When BaZnIn2Sn (Imm2) is calculated with DFT-r2SCAN, the 11 component of the elastic stiffness tensor in Voigt notation is 62.5 GPa, the 12 component of the elastic stiffness tensor in Voigt notation is 36.8 GPa, the 13 component of the elastic stiffness tensor in Voigt notation is 31.0 GPa, the 22 component of the elastic stiffness tensor in Voigt notation is 63.7 GPa, the 23 component of the elastic stiffness tensor in Voigt notation is 31.4 GPa and the 33 component of the elastic stiffness tensor in Voigt notation is 79.8 GPa.
We ran HSE06 with spin–orbit coupling on Ba2ScTaS6 (P21/c) and found that its Seebeck coefficient S (undoped, DOS scattering, 900 K) is -750 uV/K.
We ran BEEF-vdW on rutile CrO2 (P42/mnm) and found that its local spin moment on Cr is 1.82 μ_B.
We ran r2SCAN+rVV10 on gold(I) iodide (001) [P42/ncm]/antimony telluride (0001) [R-3m] and found that its ideal work of separation is 0.21 J m-2, its shortest interatomic distance across the interface is 3.75 angstrom and its interface dipole potential is -0.07 eV.
We ran r2SCAN+D3(BJ) on Hg3As2I2 (P-1) (on the lattice of Hg3Sb2I2) and found that its lowest ω_opt(Γ) (< 0 if imaginary) is 20.01 1/cm.
When GaVO4 (gallium orthovanadate) (C2/m) is calculated with DFT-r2SCAN, the r.m.s. amplitude of vibration of oxygen parallel to the a axis at 298 K is 0.085 angstrom, the RMS atomic displacement (O, b axis, 298 K) is 0.085 angstrom and the r.m.s. amplitude of thermal vibration of O along the c-axis at T = 298 K is 0.089 angstrom.
When Na2GaBSe4 (I-4) is calculated with DFT-r2SCAN, the main component V_zz of the EFG tensor at Ga is 3.49 ×10²¹ V/m², the asymmetry parameter of the electric field gradient at Ga is 0.00, the modulus of the gallium nuclear quadrupole coupling e²Qq/h is 14.4 MHz, the frequency of the uppermost Ga NQR line is 7.21 MHz, the main component V_zz of the EFG tensor at B is 0.20 ×10²¹ V/m² and the asymmetry parameter of the electric field gradient at B is 0.00.
When V2CSb (P63/mmc) (+1.5% (0001) biaxial strain) is calculated with PET-MAD-S 1.6 (machine-learned potential), the volume is 13.7 Å³ per atom.
When AgCrTeO6 (Cc) is calculated with DFT-r2SCAN, the total magnetic moment per atom is 0.00 μB per atom.
We ran DFT-HSE06 on OsV2S6 (P63/mcm) and found that its theoretical bandgap energy is 1.30 eV.
We ran DFT-r2SCAN on Ba3LaRhO6 (R-3c) and found that its electron effective mass for density of states calculations is 6.5 m_e, its 300 K effective density of conduction-band states N_C is 4.1e+20 per cm³, its energy separation to the next conduction band is 0.03 eV, its effective mass of holes is 5.0 m_e, its density of states effective mass of holes is 8.6 m_e and its effective density of states in the valence band at 300 K is 6.3e+20 per cm³.
We ran DFT-PBEsol on 4H-ZnS (P63mc) and found that its volume is 19.2 Å³ per atom. In the lab, ZnS (P63mc) shows a volume of 19.81 Å³/atom (4-layer polytype, diffraction).
When MgNb2Rh3 (P4/mmm) is calculated with DFT-r2SCAN, the unscreened plasma energy of the conduction electrons is 5.65 eV, the smallest eigenvalue of the unscreened plasma frequency tensor is 4.94 eV, the lowest-energy plasmon is 12.28 eV, the −Re(ε)/Im(ε) at a wavelength of 633 nm is 0.10, the percentage of solar radiation absorbed by an opaque slab is 36 % and the daylight transmittance of a 10 nm film is 17 %.
We ran DFT-HSE06 on Y3ScS6 (P21/m) and found that its theoretical direct band gap is 1.36 eV and its theoretical SOC-corrected band gap is 1.35 eV.
We ran optB88-vdW on La2PdIrGa4 (Amm2) (remark: doubtful: it includes the strain energy of another functional's geometry) and found that its E_form is -0.70 eV/atom.
We ran r2SCAN and r2SCAN+rVV10 on Cs2P2S6 (Immm) and found that its static dielectric constant is 5.3.
We ran PBE+U on dwornikite (NiSO4·H2O) and found that its volume is 10.1 Å³ per atom. Measurements on NiSO4·H2O (C2/c) find a volume of 9.49 Å³/atom (113 K, diffraction).
We ran r2SCAN+U on La2NiMnO6 (lanthanum nickel manganese oxide) (C2/m) and found that its volumetric mass density is 6.95 g/cc.
We ran r2SCAN+rVV10 on CdMnSe2 (P3m1) and found that its conduction-band effective mass is 0.21 m_e.
When Gd2SeCl4 (C2/c) is calculated with DFT-r2SCAN, the average spin moment per Gd atom including induced moments is 7 μ_B.
When F_{i} in elemental silicon-I (defect formation energy minimized over growth conditions) is calculated with r2SCAN with HSE06 band edges, the ΔE_f(q = +1) with the Fermi energy at the VBM is 1.63 eV and the ΔE_f(q = -1) with the Fermi energy at the VBM is 3.38 eV.
We ran DFT-r2SCAN on LaAc(BO3)2 (C2/c) and found that its minimum B–O interatomic distance is 1.37 angstrom, its minimum La–O interatomic distance is 2.42 angstrom and its minimum Ac–O interatomic distance is 2.58 angstrom.
We ran r2SCAN+rVV10 on the (100) surface of Cs2PdI2Cl4 (I4/mmm) and found that its γ_surf is 0.24 J m-2.
We ran DFT-HSE06 on SrTi4O9 (P4/n) (temperature: 300) and found that its maximum directional lattice thermal conductivity κ_lat at T = 300 K (BTE with HSE06 force constants) is 6.64 W/m·K, its average lattice thermal conductivity without isotope scattering at 300 K from the Boltzmann transport equation using HSE06 is 5.36 W/m·K, its Γ_4ph/Γ_total of heat-carrying modes (300 K, BTE, HSE06) is 5.8 %, its thermal-conductivity-weighted median phonon mean free path at 300 K from HSE06 BTE calculations is 37.8 nm, its κ_ph(300 K) along a from HSE06 Boltzmann transport calculations is 6.64 W/m·K and its κ_L along b at 300 K (BTE, HSE06) is 6.64 W/m·K.
When a neutral H interstitial in BaPbZr2O6 (Cm) (30-atom cell) is calculated with DFT-r2SCAN, the largest displacement of a host atom is 0.932 angstrom.
When Ti2SnC MAX phase (P63/mmc) is calculated with DFT-r2SCAN, the main component V_zz of the EFG tensor at C is 0.14 ×10²¹ V/m² and the asymmetry parameter of the electric field gradient at C is 0.00.
When the (11-20) surface of CaSn2Te3 (P-3m1) (6.7 Å film) is calculated with DFT-HSE06, the ⟨d_NN⟩ is 2.964 angstrom, the z_max − z_min of the slab's atomic positions is 4.586 angstrom and the shortest nearest-neighbor distance is 2.874 angstrom.
We ran DFT-r2SCAN on Ca2Au3Zn (Pmm2) and found that its CIE L* is 77, its a* coordinate in CIELAB color space is 1, its color parameter b* is -6 and its CIELAB chroma C* is 6.
When Sr2CaAu(010) (Pnma) (film 15.5 angstroms in thickness) is calculated with HSE12s, the density of states N(E) averaged over approximately E_F ± 0.2 eV is 0.818 states/eV per atom.
When SrEuTe2 (R-3m) is calculated with r2SCAN+rVV10, the density of electronic states at ε_F is 0.099 per eV per atom.
When PtS2 on MoO3 is calculated with r2SCAN+rVV10 (remark: unreliable, as it has next to no gap), the interlayer binding energy is 9.33 meV/Å^2.
We ran DD-r2SCANH on Li2TlAsS4 (I-42m) (+0.5% (100) biaxial strain) and found that its photon energy at which the absorption coefficient reaches 10 μm⁻¹ is 4.218 eV, its reflectivity at 589 nm is 16.65 %, its refractive index at 589 nm is 2.379, its imaginary refractive index (589 nm) is 0.000, its refractive index at 193 nm is 2.479 and its imaginary refractive index (193 nm) is 1.426.